Formula; Symmetry; System; Theory; Remark; Result; observed
KScTe2; R-3m; -; DFT-PBEsol; doubtful; "mean electronic relative permittivity 8.647; mean lattice thermal conductivity at 300 K 3.144 W/(m K); lattice thermal conductivity across the c axis at 300 K 3.526 W/(m K); lattice thermal conductivity along the c axis at 300 K 2.381 W/(m K); mean lattice thermal conductivity at 300 K with a single isotope of each element 3.194 W/(m K); long-wavelength refractive index (mean over directions) 2.941"; -
LaGe2; P6/mmm, No. 191; -; DFT-PBEsol; -; lowest optical phonon at the zone centre (negative if imaginary) 26.10 cm⁻¹; -
BiAlO3; P4mm, No. 99; -; DFT-PBEsol; -; density 8.06 g/cm³; BiAlO3 (perovskite, R3c): density 8.201 g/cm³ (from unit-cell volume)
hübnerite (MnWO4); -; -; r²SCAN+rVV10; -; computed least direct gap 1.78 eV; -
2H-PbI2; -; -; r²SCAN, of the electrons alone; -; "birefringence 0.316; refractive index 2.379"; refractive index 2.7
tetragonal rutile SnO2; -; +3% isotropic strain within the (001) plane; GW (G₀W₀@PBE); -; computed smallest direct gap 1.914 eV; SnO2 (P42/mnm): band gap 3.6 eV (n-type)
LiTiON; Pmmn; -; DFT (r2SCAN); -; "density 3.17 g/cm³; energy above competing phases -14 meV/atom; cohesive energy 5.72 eV/atom"; -
CsLiCd3O4; Pm, No. 6; without spin polarization; DFT (r2SCAN); -; "density 6.04 g/cm³; cohesive energy 3.20 eV/atom"; -
rocksalt MgS; Fm-3m, No. 225; -; DFT-PBEsol; -; volume 17.4 Å³ per atom; volume 17.61 Å³/atom (diffraction)
LiIn2AlF6; Fm-3m, No. 225; -; DFT (r2SCAN); -; volume 13.4 Å³ per atom; -
GaAu; P4/nmm, No. 129; -; DFT-PBEsol; -; computed band gap 0.00 eV; GaAu (B31, Pnma): band gap 0 eV (a metal, no gap)
half-Heusler ScNiSb; F-43m; at 10 GPa; LDA (VWN); -; hole mass (harmonic mean over directions) 0.379 m_e; -